DFT results

According to r2SCAN+rVV10, Bi2 Cd1 F12 (P1̄) has an energy above hull of 0.0 meV/atom, a cohesive energy of 3.26 eV/atom, a density of 5.87 g/cm³ and a formation energy with spin-orbit coupling of -2.055 eV/atom. At the r2SCAN level, Cu1 La5 O7 S5 Ti2 (Pnma) shows an energy above hull of 0.0 meV/atom, a cohesive energy of 6.37 eV/atom and a density of 5.33 g/cm³. At the r2SCAN+rVV10 level, Er1 Na2 Pr1 Se4 (P2/m) (remark: 4f levels left out) shows an energy above hull of 11 meV/atom and a density of 5.36 g/cm³. At the r2SCAN+rVV10 level, Al2 Ba1 Se4 (P4/nbm) shows an energy above hull of 0.0 meV/atom, a cohesive energy of 4.45 eV/atom and a density of 4.23 g/cm³. As measured, Al2 Ba1 Se4 (P4/nnc) has a density of 4.18 g/cm³ (directly measured density). At the r2SCAN+rVV10 level, Br18 Cs1 Er1 Ta6 (P3̄1c) (remark: 4f levels left out) shows an energy above hull of 0.0 meV/atom, a density of 6.41 g/cm³ and a formation energy with spin-orbit coupling of -1.293 eV/atom. At the r2SCAN+rVV10 level, C₁₅H₁₂ClFN₂O₅ (P1̄) shows an energy above hull of 399 meV/atom, a cohesive energy of 4.95 eV/atom and a density of 1.69 g/cm³. According to r2SCAN+rVV10, Na1 Ra1 Sb1 (P6̄2m) has an energy above hull of 0.0 meV/atom, a cohesive energy of 2.85 eV/atom, a density of 5.52 g/cm³ and a formation energy with spin-orbit coupling of -0.983 eV/atom. At the r2SCAN level, Ba1 La2 O5 Pt1 (P4/mbm) shows an energy above hull of 0.0 meV/atom, a cohesive energy of 6.21 eV/atom, a density of 8.08 g/cm³ and a formation energy with spin-orbit coupling of -2.901 eV/atom. At the r2SCAN+rVV10 level, Cs2 Ga1 S4 Ti1 (Fddd) shows an energy above hull of 100 meV/atom, a cohesive energy of 4.11 eV/atom and a density of 3.42 g/cm³. At the r2SCAN level, Gd1 P2 Ru2 (I4/mmm) (remark: One compound that might be among its lowest competing phases, Gd5Ru19P12 (from the Materials Project, space group P-62m, with 36 atoms in its primitive cell), went uncalculated, so the energy above the hull may be too low) shows an energy above hull of 0.0 meV/atom. According to r2SCAN+rVV10, Au1 Ca1 La1 Te3 (Cmcm) has an energy above hull of 86 meV/atom, a cohesive energy of 4.34 eV/atom, a density of 6.82 g/cm³ and a formation energy with spin-orbit coupling of -1.369 eV/atom. At the r2SCAN+rVV10 level, KHg2AuBr8 (P-1) shows an energy above hull of 55 meV/atom, a cohesive energy of 2.14 eV/atom, a density of 5.34 g/cm³ and a formation energy with spin-orbit coupling of -0.632 eV/atom.